C4H6N4O2 (space group Cmcm)
functional: HSE06
theoretical Eg: 6.43 eV

Ba2RuO5(OH) (space group Cm)
functional: HSE06
theoretical Eg: 1.41 eV

Sc2SiGeSe6 (space group R3), -4.5% biaxial strain in the (0001) plane
functional: HSE06+D3(BJ)
theoretical Eg: 1.31 eV

LaTi0.375Sc0.625O3 (space group Pnma), statistically disordered mixed crystal
functional: HSE06
theoretical Eg: 2.25 eV

C2H5N3NaO4PS (space group P-1)
functional: HSE06
theoretical Eg: 4.93 eV

SrUVO6 (space group P312)
functional: HSE06
theoretical Eg: 2.55 eV

TiCl4·5H2O (space group C2/c)
functional: HSE06
theoretical Eg: 3.82 eV

Ti2CdCl4 (space group C2/m), cell parameters taken from Ti2CdBr4
functional: PBEsol
theoretical Eg: 0.00 eV

TaIrSi (space group Pnma)
functional: HSE12s
theoretical Eg: 0.00 eV

Zr3IBr7 (space group P3m1)
functional: HSE06
theoretical Eg: 1.39 eV

LaVO4 (space group P21/c)
functional: HSEsol
theoretical Eg: 5.29 eV
lab value: band gap = 3.4 eV (monoclinic monazite, powder, 300 K, diffuse reflectance)

VMoPd8 (space group P4/m)
functional: r²SCAN+rVV10
theoretical Eg: 0.00 eV

Cs4Y3NpSe8 (space group R-3m)
functional: HSE06
theoretical Eg: 1.75 eV

SrAl2C2 (space group P-3m1)
functional: PBEsol
theoretical Eg: 0.36 eV

Cu2MgSiSe2S2 (space group Pmn21)
functional: r²SCAN+rVV10
theoretical Eg: 1.71 eV

SrCd2Cl6 (space group P-31m)
functional: r²SCAN+rVV10
theoretical Eg: 4.54 eV